DFT results

At the r²SCAN with HSE06 band edges level, nitrogen on the aluminum site in GaAlN$_2$ (I$\bar{4}$2d, tetragonal) shows a transition level above valence band (+2/+1) of 1.18 eV, a transition level below conduction band (+2/+1) of 3.05 eV, a transition level above valence band (+1/0) of 2.41 eV, a transition level below conduction band (+1/0) of 1.82 eV, a transition level above valence band (0/-1) of 2.62 eV and a transition level below conduction band (0/-1) of 1.61 eV. At the DFT (r2SCAN) level, Ta$_4$RuC$_2$ (Cmcm, orthorhombic) shows a field gradient Vzz (Ru) of 8.57 ×10²¹ V/m², a field gradient's asymmetry (Ru) of 0.84, a quadrupole coupling size (Ru) of 95.3 MHz, a highest NQR line (Ru) of 25.9 MHz, a field gradient Vzz (C) of -0.31 ×10²¹ V/m² and a field gradient's asymmetry (C) of 0.32. According to r²SCAN+rVV10, NbSnSeTe3 (P3m1) has a lowest optical phonon at the zone centre (negative if imaginary) of 11.51 cm⁻¹. At the GLLB-SC level, Mg2HgZnS4 (Cm) (+1.5% biaxial strain in the (010) plane) shows a calculated smallest direct gap of 2.491 eV. At the r²SCAN+rVV10 level, the (101) surface of SnSbSe$_3$ (P2$_1$/m, monoclinic) (top layer Sb, then Se) shows a surface energy of 0.34 J/m2. At the r²SCANh level, needle-like SrHfSe$_3$ shows a volume of 25.9 Å³/atom. At the DFT (r2SCAN) level, Sr$_5$Sn$_3$ (I4/mcm, tetragonal) shows an interband ε2 (3 eV) of 8.4 and an interband ε2 (5 eV) of 4.6. At the DFT (r2SCAN) level, zinc-blende BP (F-43m) (-1.2% biaxial strain in the (111) plane) shows a volume of 11.4 Å³/atom. As measured, unstrained BP (F-43m) has a volume of 11.68 Å³/atom (diffraction).